We ran r²SCAN on Zr8Ge2C3N3 in P-3m1, trigonal and found that its hyperbolic window width is 0.00 eV and its interband ε2 averaged over 800–2500 nm is 39. We ran r²SCAN on AgCuPuS3 in P-1, triclinic and found that its n(Ag 4d) per atom summed over filled states is 9.8, its centroid of the occupied Ag 4d PDOS (EF = 0) is -4.06 eV, its n(Cu 3d) per atom summed over filled states is 9.6, its centroid of the occupied Cu 3d PDOS (EF = 0) is -2.52 eV, its n(Pu 6d) per atom summed over filled states is 2.3 and its n(Pu 5f) per atom summed over filled states is 5.2. We ran r²SCAN on Ti2GeC in R-3m, rhombohedral and found that its ε″ (interband, 3 eV) is 14 and its ε″ (interband, 5 eV) is 12. When B4PAsSb2 in Pmm2, orthorhombic is calculated with PBEsol+D4+SOC, the lowest ω_opt(Γ) (< 0 if imaginary) is 108.6 cm^-1. When zinc-blende GeSi in F-43m is calculated with r2SCAN with the gap of HSE06, with independent particles, the film extinction coefficient at 365 nm is 1.80 and the refractive index n of the film at 365 nm is 5.02. When YGa5Al in P4/mmm, tetragonal is calculated with r²SCAN, the ε′(633 nm) is -25 and the ε2 at 633 nm is 42. When In4AlAs5 in I-4m2, tetragonal is calculated with PBEsol (remark: without LO-TO splitting), the highest optical phonon frequency at Γ is 338 cm^-1. When Y3RuIn in Fmmm is calculated with r²SCAN (remark: metallic, and in good metals electrons carry most of the heat), the K/G is 3.25, the longitudinal acoustic velocity is 3.81 km s⁻¹, the S-wave velocity VS is 1.78 km s⁻¹, the average sound velocity is 2.00 km s⁻¹, the Debye temperature is 202 K and the lower limit of lattice thermal conductivity is 0.47 W/m·K. When scheelite-type lead tungsten oxide is calculated with r2SCAN+D3 (remark: D3 may have made this false), the calculated band gap is 3.60 eV. As measured, it has a band gap of 4.7 eV (thermoluminescence and photocurrent). We ran r2SCAN+rVV10 on Rb3Ac3NpS8 in R-3m and found that its V/N is 33.5 A^3/atom. When W3Al2Si4 in C2, monoclinic is calculated with r²SCAN, the K0 is 215 GPa. We ran r2SCAN shifted to the HSE06 gap on La(CN2)F in P2_1/m, monoclinic and found that its n(589 nm) at 41° from c is 1.83, its refractive index n along [010] at λ = 589 nm is 1.85 and its real part of the refractive index at 589 nm with the electric field 27° off the a axis is 2.43. When beta-LaYbS3 is calculated with r²SCAN, the electric field gradient Vzz at La is -6.99 ×10²¹ V/m², the ηQ(La) is 0.47, the La quadrupolar coupling constant CQ (absolute value) is 34.8 MHz and the highest ν_NQR(La) is 7.29 MHz. When MgScTi4Co6 in I4/mmm, tetragonal is calculated with rVV10, the ΔHf is -0.39 eV per atom. We ran r²SCAN on Mg2Ru2Si in P4/mbm, tetragonal and found that its mass per unit volume is 5.78 g/cm3. We ran r²SCAN on La2CoNi2 in Immm, orthorhombic and found that its plasma frequency is 2.60 eV, its root-mean-square Fermi velocity is 2.81 ×10⁵ m/s, its ρ0λ product is 22.2 ×10⁻¹⁶ Ω m², its plasma frequency along the direction where it is lowest is 2.24 eV, its largest principal value of ωp is 2.95 eV and its ρ × λ (best axis) is 16.6 ×10⁻¹⁶ Ω m².